With PET-OMAD-S (machine-learned potential), we obtain for Ge3 S3 Se1 Sn3 Te2 (P1) (ordering with P1 symmetry, 38% of pairs unlike) (remark: doubtful: the cells may differ in a second way, such as a distortion that only some of them made, so their differences needn't come from the stated change) an energy relative to the Cm ordering of 2.038 meV atom⁻¹.
With r²SCAN+rVV10, we obtain for a self-trapped electron in Tl2SiS3 (P-1) (remark: no self-trapped carrier was found) a polaron stabilization energy of 0.00 eV.
Calculations on Tb5YN4 (P-3m1) with DFT-r2SCAN yield an enthalpy of formation of -1.53 eV per atom.
Calculations on the (02-21) surface of Ti2Fe3Zn (P-3m1) with DFT-r2SCAN yield a workfunction of 3.39 eV.
Calculations on BAl2P3 (Immm) with WC yield a density of states within about 0.2 eV of the Fermi energy of 0.388 states/eV per atom.
With DFT-HSE06, we obtain for copper molybdate (CuMoO₄) (P-1) a computed minimum vertical gap between the valence and conduction bands of 3.54 eV.
Calculations on Fe5 Ni1 Pt4 (Pmmm) with PBEsol+DMFT yield a largest long-lived d-shell local moment in the paramagnetic state of 2.489 μB and a max. d-shell μ_inst of 2.752 μB.
With DFT-HSE06, we obtain for Hf-site Cu (Cu(Hf)) in dihafnium silicide (Hf₂Si) (I4/mcm) (1 of 16 replaced) a density of states within about 0.4 eV of the Fermi energy of 0.438 states/eV per atom.
With DFT-r2SCAN, we obtain for Cu1 Ga1 P2 Sr1 (Imma) a volumetric mass density of 4.83 g/cm^3 and an E_coh of 3.74 eV per atom.
As measured, V2GeC (P63/mmc) has a = 3.003 Å (powder, X-ray diffraction). With SCAN, we obtain for V₂GeC MAX phase a lattice parameter along the a axis of 2.991 Å and a lattice parameter c of 11.965 Å.
With r²SCAN+rVV10, we obtain for Fd-3m LaMg₂(100) on an I4/mmm Ba₃In₂O₆(001) substrate (remark: this method failed a lab check: work of separation) a W_sep of 1.76 J m-2.
Calculations on ordered Cd₀.₂Zn₀.₈O (P3m1) with DFT-r2SCAN yield a net spin moment of 0.01 μB per atom.
Calculations on Ge4 Ni7 (001) (Imm2) (treated as non-magnetic) with DFT-r2SCAN yield a surface formation energy of 1.59 J m-2.
With DFT-r2SCAN, we obtain for Ag5 Ba2 Zn5 (Pmmm) an average Bader volume of Ba of 26.4 Å^3, an average Bader volume of Ag of 21.8 Å^3 and an average Bader volume of Zn of 18.8 Å^3.
Calculations on Pb3 S4 Sr1 (R-3m) (uniaxial [1-100] strain of -0.5%) with DFT-r2SCAN yield a lattice parameter along the a axis of 4.226 Å, a lattice parameter c of 41.65 Å, a volumetric mass density of 6.456 g/cm^3, a mean nearest-neighbour distance of 2.990 Å, a shortest S–X distance (X in the first shell) of 2.988 Å and a longest S–neighbour distance in the first coordination sphere of 3.015 Å.
Calculations on SrTaO3 (Pnma) with DFT-r2SCAN yield a percent change in lattice parameter a per 1% change in volume of 0.37, a relative change in lattice constant b (%) for a volume expansion of 1% of 0.28 and a percent change in lattice parameter c per 1% change in volume of 0.35.
Calculations on Al1 S2 (P-3m1) with rev-vdW-DF2 yield a V/N of 17.6 Å³ per atom.
With WC, we obtain for Cd3 Mg1 Te6 Zn2 (P3m1) an enthalpy of formation of -0.44 eV per atom.
Calculations on Pt2 Ru3 Y8 (Cmmm) with DFT-r2SCAN yield a Re(ε) at 633 nm of 1.9 and an ε″(633 nm) of 17.
With r²SCAN+rVV10, we obtain for tantalum triselenide (TaSe₃) (P2₁/m) (at a temperature of 300 K) a frequency at which the normalised accumulated lattice thermal conductivity reaches 50% of 38 1/cm and a frequency at which the normalised accumulated lattice thermal conductivity reaches 90% of 107 1/cm.
With DFT-HSE06, we obtain for Mg1 Mo1 O6 Sc2 (P1) a highest Mo on-site moment magnitude within atom-centered spheres of 1.05 μB.
With r²SCAN+rVV10, we obtain for Mg2 Rb3 S6 U1 (C2/m) a net spin moment of 0.08 μB per atom.
With r²SCAN with HSE06 band edges, we obtain for Si on the Ga site (Si(Ga)) in As4 Ga2 Mg1 Si1 (I-42m) a (+/0) thermodynamic transition level above the valence band edge of 1.54 eV and a (+/0) thermodynamic transition level below the conduction band edge of 0.01 eV.
Calculations on Pb4 Sr1 Te5 (R-3m) with DFT-PBEsol yield an enthalpy of formation of -0.63 eV per atom.